First-principles data

In the lab, ZnCu2Sr2O2Se2 (I4/mmm) shows a band gap of 2.16 eV (powder, diffuse reflectance).
Task: estimate the r2SCAN+rVV10 result for ZnCu₂Sr₂O₂Se₂ in I4/mmm.
Answer: calculated Eg 1.23 eV

Q: What does HSE06 give for the Snᵢ defect in pyrochlore Sn₂Lu₂O₇ (remark: further charges may be stable)?
A: The trap level Et − Ev (+4/+2) is 2.46 eV, the trap depth Ec − Et (+4/+2) is 1.96 eV, the trap level Et − Ev (+2/+1) is 3.84 eV, the trap depth Ec − Et (+2/+1) is 0.58 eV, the trap level Et − Ev (+1/0) is 4.20 eV and the trap depth Ec − Et (+1/0) is 0.22 eV.

Q: What does r2SCAN+rVV10 give for InBiSr₂Se₅ in Cmc2₁?
A: The principal component of the electric field gradient at the bismuth site is -14.9 ×10²¹ V/m², the asymmetry parameter η of the Bi EFG tensor is 0.16, the Bi quadrupolar coupling magnitude is 152 MHz, the Bi NQR frequency ν_NQR (highest line) is 25.3 MHz, the principal component of the electric field gradient at the indium site is 8.40 ×10²¹ V/m² and the asymmetry parameter η of the In EFG tensor is 0.86.

Task: estimate the LDA result for IrNiGeSi in Pmn21 (remark: doubtful: it includes the strain energy of another functional's geometry).
Answer: E_f -0.53 eV/atom

Q: What does r2SCAN+rVV10 give for ZrSc₂Rb₂Te₆ in C2/m?
A: The Sc quadrupolar coupling magnitude is 3.94 MHz, the Sc NQR frequency ν_NQR (highest line) is 0.844 MHz, the principal component of the electric field gradient at the zirconium site is -1.40 ×10²¹ V/m², the asymmetry parameter η of the Zr EFG tensor is 0.31, the Zr quadrupolar coupling magnitude is 5.97 MHz and the Zr NQR frequency ν_NQR (highest line) is 1.76 MHz.

Task: estimate the r²SCAN result for Ir₅Rh₇ in Cmmm.
Answer: mean imaginary part of the interband dielectric function from 800 to 2500 nm 66

Q: What does r2SCAN+rVV10 shifted to the HSE06 gap give for SnGa₂Se₄ in Cccm?
A: The static index of refraction (electronic only) is 3.04, the high-frequency dielectric constant is 9.26, the real part of the complex refractive index at 589 nm is 3.63, the long-wavelength birefringence is 0.046, the refractive-index anisotropy at 589 nm is 0.495 and the photon energy hν at the 1 per micron onset of direct absorption is 2.13 eV.

Q: What does mBEEF give for CuPt₂Mg₃ in Cmmm?
A: The density of states within about 0.2 eV of the Fermi energy is 0.322 states/eV per atom.

Task: estimate the HSE06 result for the V_P defect in Mg₂K₂AsP in P4mm.
Answer: trap level Et − Ev (+2/+1) 0.49 eV, trap depth Ec − Et (+2/+1) 1.78 eV, trap level Et − Ev (+1/0) 2.00 eV and trap depth Ec − Et (+1/0) 0.27 eV

Q: What does r²SCAN give for Ba3YNb2O9 in P-3m1?
A: The cell volume per atom is 14.7 Å^3/atom.

Task: estimate the r2SCAN+U+rVV10 result for CrIn₃Cl₆ in R-3c.
Answer: E_f -1.11 eV/atom

Q: What does HSE06 give for RhFe₃Si₄ in R3?
A: The density of states within about 0.2 eV of the Fermi energy is 0.184 states/eV per atom, the spin polarization P close to the Fermi level is 37.95 % and the largest local spin magnetic moment μ_spin is 2.066 Bohr magnetons.

Task: estimate the HSE06 result for the (V_O–V_Zr) defect complex in ZrHfO₄ in Pc (alloy with ordered site occupancy).
Answer: M_tot (q = -2) 0 Bohr magnetons, M_tot (q = -3) 1 Bohr magnetons and M_tot (q = -4) 0 Bohr magnetons

Task: estimate the LAK result for PtHfSr₂O₆ in Fm-3m (pressure: 10 GPa).
Answer: calculated Eg 2.65 eV

Task: estimate the r²SCAN result for PtTa₆Sb in Pm-3.
Answer: shear modulus G 76.4 GPa, Young's modulus E 205 GPa, Poisson's coefficient ν 0.34, volumetric mass density 16.3 g cm⁻³, bulk modulus (K) 216 GPa and elastic anisotropy index Aᵁ 1.1

Task: estimate the vdW-DF-cx result for COTe in R3m (under uniaxial strain of +1% in the [11-20] direction).
Answer: calculated Eg 2.76 eV